Simulation summary

Ni3Ge (110) deposited on cubic HfO2 (110) was studied in r2SCAN+rVV10 with HSE06 band edges (remark: this method failed a lab check: a barrier's change between two metals on one substrate), where its electron barrier equals 2.05 eV and its hole barrier equals 3.39 eV.

SrSnS3 [Cmcm] (at 600 K) was studied in r2SCAN, where its frequency below which heat is carried in 100 nm grains (50%) equals 63 cm-1 and its frequency below which heat is carried in 100 nm grains (90%) equals 159 cm-1.

Within r2SCAN+rVV10 and r2SCAN, Sr3CaS4 [#65] is found to have a hole Frohlich coupling of 2.27, a hole polaron binding of 88 meV, a hole polaron mass of 1.4 m_e and a mean longitudinal polar phonon of 38 meV.

Within LAK, RuRhPtAl3 [#38] is found to have a density of states within about 0.4 eV of the Fermi level of 0.202 states/eV per atom.

Within revTPSS, HoIr [Pm-3m] is found to have a lattice constant a of 3.367 Å. In the lab, HoIr (Pm-3m) shows a = 3.383 Å (diffraction).

Within r2SCAN, Ba2PdCrO6 [#164] is found to have a net magnetic moment of 0.2 μB/atom.

FeCo5Al3Si3 [Imm2] was studied in TM, where its net magnetic moment equals 0.2 μB/atom.

Within r2SCAN, TaMo3 [#71] is found to have a states at the Fermi level per eV per atom of its element (Ta 5d) of 0.31 and a states at the Fermi level per eV per atom of its element (Mo 4d) of 0.36.

Within r2SCAN+rVV10 with HSE06 band edges, the indium self-interstitial in Zn3In2Se6 [#146] (at the allowed chemical potentials that minimize its formation energy) (remark: further charges may be stable) is found to have a formation energy with Fermi level at valence band top (charge +1) of 0.79 eV.

MgZrRuIr [F-43m] was studied in r2SCAN, where its states at the Fermi level per eV per atom of its element (Zr 4d) equals 0.66, its states at the Fermi level per eV per atom of its element (Ru 4d) equals 0.67 and its states at the Fermi level per eV per atom of its element (Ir 5d) equals 0.35.

Fe2Co [#65] was studied in r2SCAN, where its states at the Fermi level per eV per atom of its element (Fe 3d) equals 0.31 and its states at the Fermi level per eV per atom of its element (Co 3d) equals 0.28.

RbPaNpO6 [#74] was studied in HSE06, where its computed least direct gap equals 3.78 eV.

Within HSE06 with spin–orbit coupling, LaTe2 [Pma2] is found to have a undoped Seebeck coefficient (c, 300 K) of -83 μV/K, a undoped Seebeck coefficient (c, 600 K) of -131 μV/K and a undoped Seebeck coefficient (c, 900 K) of -152 μV/K.

Within r2SCAN+rVV10 with HSE06 band edges, a CaZn2As2 (10-11)/ZnO (10-10) heterostructure is found to have a valence offset (film less substrate) of 2.55 eV and a conduction offset (film less substrate) of 1.24 eV.

Within PBEsol, a (311)-oriented CuSn2 surface [#225] (9.6 Å thick) is found to have a density of states within about 0.2 eV of the Fermi level of 0.440 states/eV per atom.

Within r2SCAN+rVV10, Sr2SiTe2Se2 [P21/m] is found to have a mean Bader charge (Sr) of 1.53 e, a mean Bader charge (Si) of 1.62 e, a mean Bader charge (Te) of -1.01 e and a mean Bader charge (Se) of -1.33 e.